Simulation summary

monoclinic S2TeZn3 (space group Cc, #9)
functional: r2SCAN meta-GGA
50 K vibrational entropy: 24.0 J/(mol K)
100 K vibrational entropy: 69.6 J/(mol K)
200 K vibrational entropy: 145.8 J/(mol K)
298 K vibrational entropy: 199.2 J/(mol K)
600 K vibrational entropy: 300.0 J/(mol K)
1000 K vibrational entropy: 375.0 J/(mol K)

A15 Mo3Pt
functional: DFT (PBEsol)
mean coefficient of linear thermal expansion at T = 300 K: 6.723 10⁻⁶/K
Grüneisen parameter at 300 K: 2.213
C_p(300 K): 98.44 J/(mol K)
entropy at 298.15 K: 137.04 J/(mol K)

orthorhombic Co5Nb (space group Cmmm, #65)
functional: PBEsol+DMFT
Sommerfeld coefficient γ: 58.254 mJ/(mol K²)

MgGaO(BO3) (space group Pnma)
functional: r2SCAN meta-GGA
50 K vibrational entropy: 2.8 J/(mol K)
100 K vibrational entropy: 16.1 J/(mol K)
200 K vibrational entropy: 56.0 J/(mol K)
298 K vibrational entropy: 95.9 J/(mol K)
600 K vibrational entropy: 189.0 J/(mol K)
1000 K vibrational entropy: 270.2 J/(mol K)

YNi5Si2 (space group Immm)
functional: r2SCAN meta-GGA
distance to the convex hull: 34 meV atom⁻¹
energy of cohesion: 5.18 eV atom⁻¹
density of states at the Fermi level: 0.48 per eV per atom
bare Sommerfeld coefficient: 9.12 mJ/(mol K²)
mass density: 6.95 g/cc

trigonal F6HfKLi (space group P-31c, #163)
functional: r2SCAN meta-GGA
Cv (T = 50 K): 54.0 J/(mol K)
Cv (T = 100 K): 107.1 J/(mol K)
Cv (T = 200 K): 165.6 J/(mol K)
Cv (T = 298 K): 191.7 J/(mol K)
Cv (T = 600 K): 215.1 J/(mol K)
Cv (T = 1000 K): 221.4 J/(mol K)

cubic HfN4Sc3 (space group Pm-3m, #221)
functional: r2SCAN, harmonic
first phonon band gap edge ratio from r2SCAN (upper/lower, 1 when there is no gap): 1.26
r2SCAN zero-point vibrational energy: 70.0 meV atom⁻¹
vibrational contribution to the entropy at 298 K using the r²SCAN functional: 128.0 J/(mol K)

tetragonal GeTi2Zn (space group I4/mmm, #139)
functional: PBEsol+DMFT
Sommerfeld coefficient γ: 9.704 mJ/(mol K²)

tetragonal IrMn2Si (space group I-4m2, #119)
functional: r2SCAN meta-GGA
distance to the convex hull: 100 meV atom⁻¹
energy of cohesion: 5.03 eV atom⁻¹
density of states at the Fermi level: 0.46 per eV per atom
bare Sommerfeld coefficient: 4.36 mJ/(mol K²)
mass density: 10.38 g/cc
formation enthalpy with spin-orbit coupling: -0.463 eV atom⁻¹

monoclinic AlBaMg11 (space group C2/m, #12)
functional: r2SCAN, harmonic, at constant volume
C_V(298 K) from r2SCAN harmonic phonons: 304 J/(mol K)

orthorhombic AlLa (space group Cmcm, #63)
functional: r2SCAN meta-GGA
distance to the convex hull: 0.0 meV atom⁻¹
energy of cohesion: 4.23 eV atom⁻¹
density of states at the Fermi level: 0.35 per eV per atom
bare Sommerfeld coefficient: 1.64 mJ/(mol K²)
mass density: 5.18 g/cc
experiment: Sommerfeld coefficient 2 mJ/(mol K²) (from the low-temperature heat capacity, on a single crystal), density 5.145 g/cm³ (X-ray density)

tetragonal B2CRh2Y (space group I4/mmm, #139), 20 GPa
functional: PBEsol+DMFT
Sommerfeld coefficient γ: 4.284 mJ/(mol K²)